{"compound": "A15 Ta3Au", "system": "(001) plane strained biaxially by -1%", "method": "PBEsol", "remark": "without LO-TO splitting", "maximum zone-center phonon frequency (no LO-TO splitting) [cm-1]": 213}
{"compound": "Ca8P5Cl", "space_group": "I-4", "method": "r2SCAN", "remark": "without LO-TO splitting", "maximum zone-center phonon frequency (no LO-TO splitting) [cm-1]": 287}
{"compound": "Cd3HgZn2Se6", "space_group": "P3m1, no. 156", "method": "r2SCAN", "remark": "without LO-TO splitting", "maximum zone-center phonon frequency (no LO-TO splitting) [cm-1]": 228}
{"compound": "Mg2SnSiN4", "space_group": "I-4, no. 82", "system": "uniaxial [001] strain of +2%", "method": "PBEsol", "remark": "without LO-TO splitting", "maximum zone-center phonon frequency (no LO-TO splitting) [cm-1]": 764}
{"compound": "HgZnSn2As4", "space_group": "I-4", "system": "on the lattice of HgZnSn2Sb4", "method": "r2SCAN", "remark": "without LO-TO splitting", "maximum zone-center phonon frequency (no LO-TO splitting) [cm-1]": 171}
{"compound": "Ti4IrRh", "space_group": "P4/mmm", "method": "PBEsol", "remark": "without LO-TO splitting", "maximum zone-center phonon frequency (no LO-TO splitting) [cm-1]": 355}
{"compound": "double perovskite Sr2TmRuO6", "method": "r2SCAN", "remark": "without LO-TO splitting", "maximum zone-center phonon frequency (no LO-TO splitting) [cm-1]": 775}
{"compound": "Sc3PtRh2Ga3", "space_group": "P-62m, no. 189", "method": "PET-OMAD-S (machine-learned potential)", "remark": "without LO-TO splitting", "maximum zone-center phonon frequency (no LO-TO splitting) [cm-1]": 243}
{"compound": "bismuth nickel oxide (BiNiO3)", "space_group": "R3, no. 146", "method": "r²SCAN+U", "remark": "without LO-TO splitting", "maximum zone-center phonon frequency (no LO-TO splitting) [cm-1]": 545}
{"compound": "gallium monophosphide (GaP)", "space_group": "P42/mnm, no. 136", "method": "PBEsol", "remark": "without LO-TO splitting", "maximum zone-center phonon frequency (no LO-TO splitting) [cm-1]": 394, "experiment": "GaP (zincblende, F-43m): highest zone-centre phonon 365 cm⁻¹ (quoted experimental phonon frequency)"}
{"compound": "CdZn3S3Se", "space_group": "R3m, no. 160", "method": "SevenNet-l3i5 (machine-learned potential)", "remark": "without LO-TO splitting", "maximum zone-center phonon frequency (no LO-TO splitting) [cm-1]": 310}
{"compound": "Cu2HgSiSTe2Se", "space_group": "Cm, no. 8", "system": "sheared by +3.6% between the [001] and [010] axes", "method": "PBEsol", "remark": "without LO-TO splitting", "maximum zone-center phonon frequency (no LO-TO splitting) [cm-1]": 440}
{"compound": "MgCdSeS", "space_group": "Pmm2, no. 25", "system": "(001) plane strained biaxially by -0.75%", "method": "HSE03", "remark": "without LO-TO splitting", "maximum zone-center phonon frequency (no LO-TO splitting) [cm-1]": 276}
{"compound": "PbSi3CGe3", "space_group": "Pmm2, no. 25", "system": "(100) plane strained biaxially by +2.4%", "method": "GFN1-xTB (tight binding)", "remark": "without LO-TO splitting", "maximum zone-center phonon frequency (no LO-TO splitting) [cm-1]": 702}
{"compound": "CH6BF4N3", "space_group": "R3m, no. 160", "system": "at 3 GPa", "method": "rVV10", "remark": "without LO-TO splitting", "maximum zone-center phonon frequency (no LO-TO splitting) [cm-1]": 3530}
{"compound": "SrGe3Si", "space_group": "I4mm, no. 107", "method": "HSE06", "remark": "without LO-TO splitting", "maximum zone-center phonon frequency (no LO-TO splitting) [cm-1]": 311}
{"compound": "Cu2MgSiSe4", "space_group": "I-42m, no. 121", "method": "r2SCAN", "remark": "without LO-TO splitting", "maximum zone-center phonon frequency (no LO-TO splitting) [cm-1]": 408}
{"compound": "LaBiV2O8", "space_group": "I-4m2, no. 119", "method": "r2SCAN", "remark": "without LO-TO splitting", "maximum zone-center phonon frequency (no LO-TO splitting) [cm-1]": 889}
{"compound": "NaLaRuH6", "space_group": "F-43m, no. 216", "system": "sheared by +4.5% between the [001] and [110] axes", "method": "r2SCAN", "remark": "without LO-TO splitting", "maximum zone-center phonon frequency (no LO-TO splitting) [cm-1]": 1830}
{"compound": "CaMgAu2", "space_group": "P4/mmm, no. 123", "method": "PBEsol", "remark": "without LO-TO splitting", "maximum zone-center phonon frequency (no LO-TO splitting) [cm-1]": 244}
{"compound": "ScTaIr2", "space_group": "Pm, no. 6", "method": "PBEsol", "remark": "without LO-TO splitting", "maximum zone-center phonon frequency (no LO-TO splitting) [cm-1]": 253}
{"compound": "Ho2OSeF2", "space_group": "P63/m, no. 176", "method": "r2SCAN", "remark": "without LO-TO splitting", "maximum zone-center phonon frequency (no LO-TO splitting) [cm-1]": 555}
{"compound": "epsilon-tricobalt nitride", "system": "uniaxial [0001] strain of -0.75%", "method": "r2SCAN", "remark": "without LO-TO splitting", "maximum zone-center phonon frequency (no LO-TO splitting) [cm-1]": 557}
{"compound": "hcp elemental ruthenium", "space_group": "P63/mmc, no. 194", "system": "uniaxial [0001] strain of +3%", "method": "MACE-MPA-0 (machine-learned potential)", "remark": "without LO-TO splitting", "maximum zone-center phonon frequency (no LO-TO splitting) [cm-1]": 165}